rVV10 gives C4HClN2S2 (P2_1/c) (at 1.5 GPa) (remark: without LO-TO splitting) a highest phonon wavenumber at q = 0 (without LO–TO splitting) of 3083 cm⁻¹.
HSE06 predicts that rock-salt InAs (Fm-3m) (-3% uniaxial strain along [110]) (remark: without LO-TO splitting) has a highest phonon wavenumber at q = 0 (without LO–TO splitting) of 124 cm⁻¹. Experimentally, unstrained InAs (zincblende, F-43m) has a highest zone-centre phonon of 217.4 cm⁻¹ (300 K, polarized micro-Raman).
PBEsol predicts that HgCd2STe2 (Cm) (remark: without LO-TO splitting) has a highest phonon wavenumber at q = 0 (without LO–TO splitting) of 258 cm⁻¹.
PET-OMat-S (machine-learned potential) gives MnSiO3 (R-3) (at the lattice parameters of MnGeO3) (remark: without LO-TO splitting) a highest phonon wavenumber at q = 0 (without LO–TO splitting) of 681 cm⁻¹.
r2SCAN predicts that Ru-1212 (Sr2GdCu2RuO8) (P4/mbm) (remark: without LO-TO splitting) has a highest phonon wavenumber at q = 0 (without LO–TO splitting) of 732 cm⁻¹.
r²SCAN+rVV10 predicts that Ba2MgSb2 (Ibam) (remark: without LO-TO splitting) has a highest phonon wavenumber at q = 0 (without LO–TO splitting) of 265 cm⁻¹.
HSE06 predicts that Ba2VO4 (I4/mmm) (under biaxial strain of +3% in the (100) plane) (remark: without LO-TO splitting) has a highest phonon wavenumber at q = 0 (without LO–TO splitting) of 574 cm⁻¹.
PBEsol predicts that SrSnSeO6 (P312) (at the lattice parameters of CaSnSeO6) (remark: without LO-TO splitting) has a highest phonon wavenumber at q = 0 (without LO–TO splitting) of 704 cm⁻¹.